formula & symmetry & case & method & remark & result \\
\hline
cubic Al1 Lu1 & Pm-3m & uniaxial strain ε = +1.6% along [001] & SevenNet-l3i5 (machine-learned potential) & - & lowest zone-center optical phonon frequency (negative if imaginary) 233.9 cm^-1 \\
Ti3IrCo2 & P4/mmm & - & DFT-LDA & - & electronic DOS in a window of about ±0.2 eV centered on the Fermi energy 1.184 states/eV per atom; highest spin magnetic moment among all atomic sites 0.000 Bohr magnetons \\
NaSbSe2 & R-3m & -1.5% biaxial strain in the (11-20) plane & Hartree-Fock & - & lowest zone-center optical phonon frequency (negative if imaginary) -153.3 cm^-1 \\
KCl(110) on top of CsICl₂(01-12), fit 2 & - & - & r²SCAN+rVV10 & - & work of separation 0.296 J/m^2; minimum atom–atom distance between film and substrate 2.87 angstrom; interface dipole potential step ΔV -0.763 eV \\
ZnWN2 & P63mc & neutral N vacancy, site 2b at 1/3 2/3 0.61, N-rich & r2SCAN meta-GGA & - & E_f (unrelaxed) 3.31 eV; change in total magnetic moment 0.0 Bohr magnetons \\
1T-TiSe₂ & - & - & HSE06+SOC & - & intrinsic Seebeck coefficient along the a axis at 300 K -11 μV/K; intrinsic Seebeck coefficient along the a axis at 600 K -13 μV/K; intrinsic Seebeck coefficient along the a axis at 900 K -14 μV/K; intrinsic Seebeck coefficient along the c axis at 300 K -115 μV/K; intrinsic Seebeck coefficient along the c axis at 600 K -109 μV/K; intrinsic Seebeck coefficient along the c axis at 900 K -53 μV/K \\
monoclinic Ba2 S4 Ti1 & P2₁/m & - & r²SCAN+rVV10 shifted to the HSE06 gap & - & refractive index at 30° from [001] at a wavelength of 589 nm 2.42; real part of the refractive index at 589 nm with the electric field 10° off the a axis 2.43; RI at 589 nm (along b) 2.44 \\
orthorhombic Al8 Mn1 Pt2 & Immm & - & r2SCAN meta-GGA & - & density of states at the Fermi energy including spin-orbit interaction 0.30 per eV per atom; cohesive energy with SOC 4.37 eV atom⁻¹ \\
NbRh2 & Cmcm & - & DFT-LDA & - & theoretical energy band gap 0.00 eV \\
monoclinic Pd5 Te2 & C2/m & - & PBEsol+DMFT at 600 K with a fixed double counting & - & magnetic-ion contribution to the states at the poorer edge of the DMFT gap (0 if there is no gap or a wide band sets it) 0.00 % \\
hexagonal Rh1 Sn1 Zr1 & P-62c & dilute Ir solute & r2SCAN meta-GGA & it replaces Rh; with a chemical potential of -1.32 eV for the replaced atom & enthalpy of solution from the pure element -1.41 eV \\
trigonal C7 Ge8 Si1 & P3m1 & +0.8% isotropic strain within the (0001) plane & rev-vdW-DF2 & - & volume per atom 14.0 Å3/atom \\
monoclinic Ce1 K3 Pb2 Se6 & C2/m & - & r²SCAN+rVV10 & - & 6s-projected local density of states at the Fermi level per eV per lead atom 0.56; 6p-projected local density of states at the Fermi level per eV per lead atom 0.021; 5d-projected local density of states at the Fermi level per eV per cerium atom 0.19; 4f-projected local density of states at the Fermi level per eV per cerium atom 0.89; 4p-projected local density of states at the Fermi level per eV per selenium atom 0.73 \\
rhombohedral Ho6 O12 Os1 & R-3 & - & HSE06 hybrid DFT & 4f levels left out & theoretical direct band gap 1.36 eV \\
tetragonal Pd1 Ti4 Zn1 & P4/mmm & pH: 7 & a Pourbaix diagram (r²SCAN+rVV10, with tabulated energies of ions and oxides) & - & aqueous decomposition free energy ΔG_pbx at 1.23 V and pH 7 6.56 eV atom⁻¹; fraction of non-O, non-H atoms dissolved or released as gas at pH 7 and 1.23 V 17 %; PBR based on oxygen-containing solid products (pH 7, 1.23 V) 1.6 \\
orthorhombic B2 Ir1 Mo2 & Immm & - & r2SCAN meta-GGA & - & molybdenum 4d occupation number per atom 5.1; E_F-referenced center of mass of the occupied Mo 4d partial DOS -3.44 eV; iridium 5d occupation number per atom 7.7; E_F-referenced center of mass of the occupied Ir 5d partial DOS -4.31 eV; boron 2p occupation number per atom 2.5; E_F-referenced center of mass of the occupied B 2p partial DOS -5.22 eV \\